compound, symmetry, system, lab value, method, computed E_g [eV]
Tl₂Cr₂O₇, C2/c, -, -, r²SCAN+rVV10, 2.05
Na2Sb2B2O7, P-3m1, -, -, HSE06, 3.50
ordered Ba₀.₅Sr₀.₅Mg₂Sb₂, C2/m, -, -, LDA, 0.84
8H-SiC, P63mc, started as P63mc (form 1), "band gap 2.8 eV (8-layer polytype, optical)", LDA, 1.71
CsBiO₂, C2/c, -, -, HSE06, 3.39
NaLiNi2Ge2, P4mm, -, -, r²SCAN, 0.00
Li₄Co₇O₁₄, C2/m, -, -, r²SCAN+U, 1.29
Ba₃NbCuAs₄, P2₁/m, -, -, HSE06, 0.99
Rb₂TaSbO₆, Fm3̄m, -, -, HSE06, 3.94
rocksalt YSe, -, biaxially strained by -2% in the (001) plane, "unstrained YSe (Fm-3m): band gap 0 eV (a metal, no gap)", GGA-PBEsol, 0.00
FeRuF₈, C2/m, -, -, r²SCAN, 1.73
KCuThTeS₂, Cmcm, -, -, r²SCAN, 1.70
K₂MnI₄, I4̄2m, -, -, r²SCAN+U, 4.02
wurtzite BP, P6₃mc, -, "BP (zinc blende, F-43m): band gap 2.0 eV", GW (G0W0@PBE), 1.65
KY₂CuS₄, Cmcm, -, -, HSE06, 1.90
La₂HgO₂S₂, P4₂/nmc, -, -, HSE06, 2.66